DFT results

| Crystal | Symmetry | Case | Method | Remark | Result | measured |
|---|---|---|---|---|---|---|
| Ta<sub>2</sub>RuNi | P4/mmm, tetragonal | - | PET-OMat-S (machine-learned potential) | - | elastic constant C<sub>44</sub> 93.02 GPa; Poisson's ratio ν<sub>H</sub> in the Hill approximation 0.378; polycrystalline longitudinal sound velocity 4.600 km/s; transverse acoustic velocity v<sub>T</sub> in polycrystalline form 2.040 km/s; θ<sub>D</sub> from elastic constants 276.8 K | - |
| Y<sub>6</sub>CoRh<sub>2</sub> | P2<sub>1</sub>/c, monoclinic | - | DFT (r2SCAN) | - | Y 4d partial density of states at the Fermi level per eV per Y atom 0.81; Co 3d partial density of states at the Fermi level per eV per Co atom 0.40; Rh 4d partial density of states at the Fermi level per eV per Rh atom 0.23 | - |
| Sc<sub>8</sub>CS<sub>4</sub> | R-3m, rhombohedral | - | DFT (r2SCAN) | - | mean Bader effective charge Q<sub>B</sub> of Sc 1.16 e; mean Bader effective charge Q<sub>B</sub> of C -2.48 e; mean Bader effective charge Q<sub>B</sub> of S -1.70 e | - |
| TiRh6Al5 | Cmmm | - | DFT (r2SCAN) | - | closest Rh–Al contact distance 2.58 Å; closest Ti–Rh contact distance 2.60 Å | - |
| Ca<sub>2</sub>Ru<sub>2</sub>O<sub>7</sub> | P2<sub>1</sub>, monoclinic | - | DFT (r2SCAN) | - | average volume per atom 11.9 Å³ per atom | - |
| LaRuAsF | P4/nmm, tetragonal | - | DFT (r2SCAN) | - | CIE 1976 lightness 74; a* value -2; CIELAB yellow-blue coordinate b* 9; CIELAB chroma 9 | - |
| MgNbRuRh | F-43m, cubic | - | DFT (r2SCAN) | - | spectral reflectance R(λ) at 450 nm 59 %; spectral reflectance R(λ) at 550 nm 54 %; spectral reflectance R(λ) at 633 nm 51 %; spectral reflectance R(λ) at 650 nm 52 % | - |
| sulvanite Cu3NbSe4 | P-43m | - | r2SCAN+D4 | - | calculated direct band gap 1.97 eV | smallest direct gap 2.45 eV (powder, optical absorption) |
| PdSb<sub>2</sub>(100) grown on LaOCl(001) | - | - | r2SCAN+rVV10 | this method failed a lab check: work of separation | work of separation W<sub>sep</sub> 0.24 J/m2 | - |
| Cs4RbNaAs2 | P-6m2 | - | r2SCAN+rVV10 | - | conduction-band effective mass parallel to the ab plane 0.19 m0; electron effective mass along c 0.22 m0 | - |
| AsPO<sub>4</sub> | Pnma, orthorhombic | 300 K | r2SCAN+rVV10 | - | median MFP of heat-carrying phonons 16 nm; median velocity of the phonons responsible for heat conduction 2.7 km/s; thermal-conductivity-weighted median phonon lifetime 4.8 ps | - |
| Na3Rh(NO2)6 | R-3m | electrons | HSE06+SOC | The electrons are so heavy that they may hop rather than move in bands, which the calculation assumes | thermopower S with 1e+18 carriers/cm³ at 300 K -801 uV/K; thermopower S with 1e+19 carriers/cm³ at 300 K -602 uV/K; thermopower S with 1e+20 carriers/cm³ at 300 K -403 uV/K; thermopower S with 1e+21 carriers/cm³ at 300 K -200 uV/K | - |
| Rb<sub>2</sub>MgSnSe<sub>4</sub> | I-42m, tetragonal | - | r2SCAN+rVV10 shifted to the HSE06 gap | - | n<sub>∞</sub> 2.23; high-frequency dielectric constant 4.99; real part of the complex refractive index at 589 nm 2.37; optical anisotropy Δn in the long-wavelength limit 0.156; birefringence at a wavelength of 589 nm 0.184; ν<sub>d</sub> 11 | - |
| Ag2ZnGeS3Te | Cm | - | MACE-MPA-0+D3(BJ) (machine-learned potential) | - | lowest ω<sub>opt</sub>(Γ) (< 0 if imaginary) 40.85 1/cm | - |
| LaHS | P6<sub>3</sub>/mmc, hexagonal | - | DFT (r2SCAN) | - | occupied S 3p band center relative to the valence band maximum -1.40 eV | - |
| hübnerite (manganese(II) tungstate) | - | - | hybrid DFT (HSE06) | - | calculated band gap 3.17 eV | - |